Simulation summary

With r2SCAN+rVV10, we obtain for Cs2Zn3SnTe6 (space group C2/c) (temperature: 300) a lattice thermal conductivity along [001] at room temperature obtained by solving the BTE with r2SCAN force constants of 0.31 W/m·K.

Calculations on TaCu2LiS4 (space group P-42m) (temperature: 300) with r²SCAN yield a lattice thermal conductivity along [001] at room temperature obtained by solving the BTE with r2SCAN force constants of 1.97 W/m·K.

Calculations on delafossite AlAuO2 (space group R-3m) (temperature: 300) with r²SCAN yield a lattice thermal conductivity along [001] at room temperature obtained by solving the BTE with r2SCAN force constants of 35.30 W/m·K.

Calculations on SrBi2O6 (space group P-31m) (temperature: 300, grain: 50) with r²SCAN yield a lattice thermal conductivity along [001] at room temperature obtained by solving the BTE with r2SCAN force constants of 3.61 W/m·K and a fraction of bulk lattice thermal conductivity retained at a grain size of 50 nm at room temperature (r2SCAN) of 55 %.

Calculations on Cs4PbGe3 (space group P-43n) (temperature: 300) with r²SCAN yield a lattice thermal conductivity along [001] at room temperature obtained by solving the BTE with r2SCAN force constants of 0.21 W/m·K.

Calculations on zinc indate (space group P4122) (temperature: 300) with r²SCAN yield a lattice thermal conductivity along [001] at room temperature obtained by solving the BTE with r2SCAN force constants of 10.44 W/m·K.

Calculations on RaPo (space group Fm-3m) (temperature: 300) with r²SCAN yield a lattice thermal conductivity along [001] at room temperature obtained by solving the BTE with r2SCAN force constants of 5.04 W/m·K.

Calculations on Mg6BaSi2As2 (space group R-3m) (temperature: 300) with r²SCAN yield a lattice thermal conductivity along [001] at room temperature obtained by solving the BTE with r2SCAN force constants of 3.04 W/m·K.

With r2SCAN+rVV10, we obtain for stannous sulfide (space group P213) (temperature: 300) a lattice thermal conductivity along [001] at room temperature obtained by solving the BTE with r2SCAN force constants of 0.99 W/m·K. In the lab, SnS (Pnma) shows a thermal conductivity of 1.23 W/(m K) (polycrystal, 295 K, less the electrons' part, laser flash).

Calculations on GaCdPS (space group P3m1) (temperature: 300) with r²SCAN yield a lattice thermal conductivity along [001] at room temperature obtained by solving the BTE with r2SCAN force constants of 17.79 W/m·K.

With r2SCAN+rVV10, we obtain for HfSe2 (space group P-3m1) (temperature: 300) a lattice thermal conductivity along [001] at room temperature obtained by solving the BTE with r2SCAN force constants of 2.21 W/m·K.

With r²SCAN, we obtain for BaBS3 (space group P21/c) (temperature: 300) a lattice thermal conductivity along [001] at room temperature obtained by solving the BTE with r2SCAN force constants of 1.12 W/m·K.

With r²SCAN, we obtain for Be18CuBSe20 (space group P-42m) (temperature: 300) a lattice thermal conductivity along [001] at room temperature obtained by solving the BTE with r2SCAN force constants of 25.35 W/m·K and a lattice thermal conductivity enhancement on isotopic purification at room temperature (r2SCAN) of 36.0 %.

With r²SCAN, we obtain for Al2CS (space group I-42d) (temperature: 300) a lattice thermal conductivity along [001] at room temperature obtained by solving the BTE with r2SCAN force constants of 69.37 W/m·K.

With r²SCAN, we obtain for aluminium antimonate (space group Cmmm) (temperature: 300) a lattice thermal conductivity along [001] at room temperature obtained by solving the BTE with r2SCAN force constants of 58.40 W/m·K.

Calculations on Cs2ZnPb (space group Cmcm) (temperature: 300) with r²SCAN yield a lattice thermal conductivity along [001] at room temperature obtained by solving the BTE with r2SCAN force constants of 0.39 W/m·K.